{"formula": "AgAuSe", "sg": "P21", "xc": "r2SCAN+rVV10", "remark": "may be too low, without LO-TO splitting", "highest phonon frequency [cm-1]": 237}
{"formula": "ullmannite-type IrSbSe", "sg": "P2₁3, #198", "xc": "r²SCAN", "highest phonon frequency [cm-1]": 244, "highest longitudinal phonon frequency at gamma [cm-1]": 240, "mean phonon frequency [cm-1]": 171, "Debye temperature of the mean phonon frequency [K]": 329, "widest phonon gap [cm-1]": 16, "zero point energy [meV/atom]": 31.9}
{"formula": "6H-zinc sulfide", "xc": "r²SCAN", "highest phonon frequency [cm-1]": 343, "highest longitudinal phonon frequency at gamma [cm-1]": 343, "mean phonon frequency [cm-1]": 214, "Debye temperature of the mean phonon frequency [K]": 411, "widest phonon gap [cm-1]": 66, "zero point energy [meV/atom]": 39.8, "expt.": "ZnS (F-43m): Debye temperature = 346 K (from elastic constants, from measured elastic constants); ZnS (zincblende, F-43m): zone-centre LO phonon = 350 cm⁻¹"}
{"formula": "manganese tetraboride (MnB₄)", "sg": "Pnnm, #58", "xc": "r²SCAN", "highest phonon frequency [cm-1]": 971, "mean phonon frequency [cm-1]": 579, "Debye temperature of the mean phonon frequency [K]": 1111, "widest phonon gap [cm-1]": 120, "zero point energy [meV/atom]": 107.7, "isochoric specific heat at 298 K [J/(g K)]": 0.702, "expt.": "MnB4 (monoclinic, P21/c): Debye temperature = 1095 K (calorimetric, thermal-relaxation calorimetry)"}
{"formula": "Sn₂GaMnS₅", "sg": "Cmc2₁, #36", "xc": "r2SCAN+rVV10", "remark": "may be too low, without LO-TO splitting", "highest phonon frequency [cm-1]": 382}
{"formula": "Zn₄Ho₈Ba₅O₂₁", "sg": "I4/m, #87", "xc": "r²SCAN", "highest phonon frequency [cm-1]": 613, "highest longitudinal phonon frequency at gamma [cm-1]": 606, "mean phonon frequency [cm-1]": 272, "Debye temperature of the mean phonon frequency [K]": 522, "widest phonon gap [cm-1]": 0, "zero point energy [meV/atom]": 50.6}
{"formula": "FeVF6", "sg": "R-3", "xc": "r2SCAN+U", "highest phonon frequency [cm-1]": 631, "highest longitudinal phonon frequency at gamma [cm-1]": 622, "mean phonon frequency [cm-1]": 297, "Debye temperature of the mean phonon frequency [K]": 569, "widest phonon gap [cm-1]": 35, "zero point energy [meV/atom]": 55.2}
{"formula": "alpha-tungsten", "xc": "r²SCAN", "highest phonon frequency [cm-1]": 224, "mean phonon frequency [cm-1]": 163, "Debye temperature of the mean phonon frequency [K]": 313, "widest phonon gap [cm-1]": 0, "zero point energy [meV/atom]": 30.3, "isochoric specific heat at 298 K [J/(g K)]": 0.129, "expt.": "Debye temperature = 315 K (average value)"}